Calculated properties

formula  space group  case  observed  functional  remark  result
MgAlO(PO$_{4}$)  P2$_{1}$/c, No. 14  -  -  DFT-HSE06  -  theoretical bandgap energy 6.97 eV
CsTiSe3  P-1  -  -  r2SCAN+rVV10  -  theoretical smallest direct gap 1.04 eV
BaScGa2O6  R-3  -  -  SCAN  -  average DOS within approximately ±0.2 eV of the Fermi level 1.297 states/eV per atom
WMoIrB$_{2}$  Imm2, No. 44  -  -  r2SCAN+rVV10  -  net magnetization 0.00 μB per atom
ThRuAl  Pnma, No. 62  -  -  DFT-r2SCAN  -  theoretical bandgap energy 0.00 eV
Ni12GaSb3  P4/mmm  -  -  DFT-r2SCAN  -  ε′(633 nm) -12; dielectric loss factor ε″ at 633 nm wavelength 22
Nb$_{3}$TcO$_{10}$  I4/mmm, No. 139  u: 4.7, j: 0.1, double counting: following, bands: pbesol, kelvin: 600  -  PBEsol+DMFT at 600 K with U = 4.7 eV and J = 0.1 eV  -  relative DMFT spectral weight of the magnetic ions at the poorer gap edge (taken as 0 for no gap or a gap set by a wide band) 0.00 %
barium antimonate  P-31m, No. 162  -  -  r2SCAN+rVV10  -  ρ$_{calc}$ 5.63 g/cm3; energy above the lowest-energy combination of other phases -132 meV/atom; atomization energy per atom 4.90 eV atom⁻¹
schmitterite (UTeO5)  Pbcm  -  density = 6.878 g/cm³ (schmitterite), formation enthalpy = -1605 kJ/mol (298.15 K, National Bureau of Standards evaluation of thermochemical measurements)  r2SCAN+rVV10  -  ΔE$_{hull}$ 0.0 meV/atom; atomization energy per atom 5.63 eV atom⁻¹; ρ$_{calc}$ 7.13 g/cm3; ΔE$_{f}$ with SOC -2.389 eV atom⁻¹
Na$_{2}$Mg(SeO$_{4}$)$_{2}$·2H$_{2}$O  P-1, No. 2  -  -  DFT-r2SCAN  -  ΔE$_{hull}$ 0.0 meV/atom; atomization energy per atom 3.86 eV atom⁻¹; ρ$_{calc}$ 3.17 g/cm3
Rh$_{4}$Cu$_{5}$  I4/mmm, No. 139  -  -  DFT-r2SCAN  -  ε′(633 nm) -16; dielectric loss factor ε″ at 633 nm wavelength 26
WZrSiGe$_{3}$  C2, No. 5  -  -  DFT-r2SCAN  -  average DOS within approximately ±0.2 eV of the Fermi level 0.229 states/eV per atom
Tl$_{3}$CaMn$_{2}$Cl$_{9}$  P-3m1, No. 164  -  -  r2SCAN+U+rVV10  -  conduction-band density-of-states effective mass 0.99 m_0; 300 K effective density of conduction-band states N$_{C}$ 2.5e+19 cm^-3; ΔE to next CB (same spin) 0.30 eV; effective hole mass 7.1 m_0; hole DOS effective mass 12 m_0; valence-band effective DOS at 300 K 1.1e+21 cm^-3
antifluorite sodium telluride  -  at 300 K  -  r2SCAN+rVV10  -  frequency at 50% cumulative lattice thermal conductivity 40 1/cm; frequency at 90% cumulative lattice thermal conductivity 133 1/cm
SrPuO$_{2}$(TeO$_{3}$)$_{2}$  C2/m, No. 12  -  -  r2SCAN+rVV10  -  V/N 15.9 Å3/atom
Zn2SiO4  Fd-3m  -  Zn2SiO4 (R-3): volume = 12.46 Å³/atom (diffraction)  DFT-r2SCAN  -  V/N 9.6 Å3/atom
ordered Mg$_{0.2}$Cd$_{0.8}$Se  I-4, No. 82  -  -  r2SCAN+rVV10  -  largest principal value of the r2SCAN BTE lattice thermal conductivity tensor at 300 K 4.53 W/(m K)
Tb$_{4}$Ir$_{7}$Ge$_{6}$  Im-3m, No. 229  -  -  DFT-r2SCAN  -  reflection dip wavelength λ$_{dip}$ 410 nm; reflectance at the dip minimum 47 %
Ba2PtAs2  C2/m  -  -  r2SCAN+rVV10  -  single-crystal elastic constant C46 2.2 GPa
Ni$_{2}$InGeO$_{6}$  P1, No. 1  -  -  r2SCAN+U  -  bulk/shear modulus ratio 2.33; compressional wave velocity 6.94 km s⁻¹; transverse sound velocity 3.62 km s⁻¹; Debye-averaged speed of sound 4.05 km s⁻¹; T$_{Debye}$ 556 K; minimal lattice thermal conductivity (k$_{min}$) 1.7 W/(m K)
Al$_{7}$BN$_{8}$  Cm, No. 8  $\mathrm{N_{i}}$  -  DFT-HSE06  -  PL FWHM (300 K, hole capture, initial charge -1) 0.81 eV
Ba$_{3}$Ir$_{2}$Si$_{4}$  C2/m, No. 12  -  -  DFT-r2SCAN  -  C$_{abs}$/V of a small sphere in water (400–700 nm) 20 μm²/μm³; C$_{abs}$/V of a small sphere in water (700–1350 nm) 8.1 μm²/μm³
ThPd5Cd2  Pbam  (201) surface  -  RPBE  perhaps lowered by a distortion  E$_{surf}$ 0.68 J/m²
K$_{2}$CoSi$_{4}$O$_{10}$  P-1, No. 2  -  -  r2SCAN+U  -  V/N 14.3 Å3/atom